First-principles data

manganese(III) oxide (Mn$_2$O$_3$) (space group R$\bar{3}$, No. 148) by r2SCAN+U → single-crystal elastic constant C15 2.7 GPa
calcium oxide (CaO) by r2SCAN meta-GGA → single-crystal elastic constant C11 232 GPa, single-crystal elastic constant C12 59.6 GPa, single-crystal elastic constant C44 79.4 GPa; vs observed: C11 223 GPa (NaCl type, single crystal, 298 K, adiabatic), C12 59 GPa (NaCl type, single crystal, 298 K), C44 81 GPa (single crystal, single-crystal ultrasonics)
Y$_4$CoNi$_3$ (space group Pmm2, No. 25) by r2SCAN meta-GGA → single-crystal elastic constant C11 104 GPa, single-crystal elastic constant C12 62.4 GPa, single-crystal elastic constant C13 60.3 GPa, single-crystal elastic constant C22 110 GPa, single-crystal elastic constant C23 65.9 GPa, single-crystal elastic constant C33 77.5 GPa
manganese metasilicate clinopyroxene by r2SCAN+U → single-crystal elastic constant C11 204 GPa, single-crystal elastic constant C12 88.8 GPa, single-crystal elastic constant C13 76.1 GPa, single-crystal elastic constant C22 127 GPa, single-crystal elastic constant C23 43.1 GPa, single-crystal elastic constant C33 119 GPa